First-principles data

We ran r²SCAN on IrKF6 (R-3) (remark: In frozen waves, with the same functional and other k-points, the mode nearest to the one at 496 cm⁻¹ lies at 606, so that frequency is doubtful) and found that its pressure coefficient dω/dp of the highest optical phonon is 4.3 cm-1/GPa, its Grüneisen parameter of the highest-frequency mode is 0.13, its minimum Grüneisen coefficient of vibrational modes with wavenumbers of at least 50 cm-1 is 0.09 and its bulk modulus B is 20 GPa.
When SnSr2O4 (P4_2/ncm) is calculated with r²SCAN, the pressure coefficient dω/dp of the highest optical phonon is 11.0 cm-1/GPa, the Grüneisen parameter of the highest-frequency mode is 1.77, the minimum Grüneisen coefficient of vibrational modes with wavenumbers of at least 50 cm-1 is -0.7 and the bulk modulus B is 122 GPa. As measured, SnSr2O4 (I4/mmm) has a bulk modulus of 122 GPa (powder, synchrotron XRD in a diamond anvil cell).
We ran r²SCAN on B19 IrW and found that its pressure coefficient dω/dp of the highest optical phonon is 1.5 cm-1/GPa, its Grüneisen parameter of the highest-frequency mode is 2.83, its minimum Grüneisen coefficient of vibrational modes with wavenumbers of at least 50 cm-1 is 1.2 and its bulk modulus B is 358 GPa.
We ran r2SCAN+rVV10 on Ag2BaSiSe4 (I-42m) and found that its pressure coefficient dω/dp of the highest optical phonon is 6.2 cm-1/GPa, its Grüneisen parameter of the highest-frequency mode is 0.68, its minimum Grüneisen coefficient of vibrational modes with wavenumbers of at least 50 cm-1 is 0.46 and its bulk modulus B is 45 GPa.
When NaPO3NH3 (P6_3) is calculated with r²SCAN, the pressure coefficient dω/dp of the highest optical phonon is -4.8 cm-1/GPa, the Grüneisen parameter of the highest-frequency mode is -0.06, the minimum Grüneisen coefficient of vibrational modes with wavenumbers of at least 50 cm-1 is -0.13 and the bulk modulus B is 41 GPa.
We ran r²SCAN on InPt4Nd (F-43m) and found that its pressure coefficient dω/dp of the highest optical phonon is 3.3 cm-1/GPa, its Grüneisen parameter of the highest-frequency mode is 2.46, its minimum Grüneisen coefficient of vibrational modes with wavenumbers of at least 50 cm-1 is 2.3 and its bulk modulus B is 171 GPa.
We ran r²SCAN on orthorhombic Cu3Ge and found that its pressure coefficient dω/dp of the highest optical phonon is 3.9 cm-1/GPa, its Grüneisen parameter of the highest-frequency mode is 2.28, its minimum Grüneisen coefficient of vibrational modes with wavenumbers of at least 50 cm-1 is 1.9 and its bulk modulus B is 144 GPa.
We ran r²SCAN on LaCu3Ru4O12 (Im-3) and found that its pressure coefficient dω/dp of the highest optical phonon is 4.8 cm-1/GPa, its Grüneisen parameter of the highest-frequency mode is 1.92, its minimum Grüneisen coefficient of vibrational modes with wavenumbers of at least 50 cm-1 is 0.03 and its bulk modulus B is 234 GPa.
When NbP2 (C2/m) is calculated with r²SCAN, the pressure coefficient dω/dp of the highest optical phonon is 4.3 cm-1/GPa, the Grüneisen parameter of the highest-frequency mode is 1.56, the minimum Grüneisen coefficient of vibrational modes with wavenumbers of at least 50 cm-1 is -0.1 and the bulk modulus B is 158 GPa.
When WBa3O6 (C2/m) is calculated with r²SCAN, the pressure coefficient dω/dp of the highest optical phonon is 6.3 cm-1/GPa, the Grüneisen parameter of the highest-frequency mode is 0.80, the minimum Grüneisen coefficient of vibrational modes with wavenumbers of at least 50 cm-1 is -0.1 and the bulk modulus B is 100 GPa.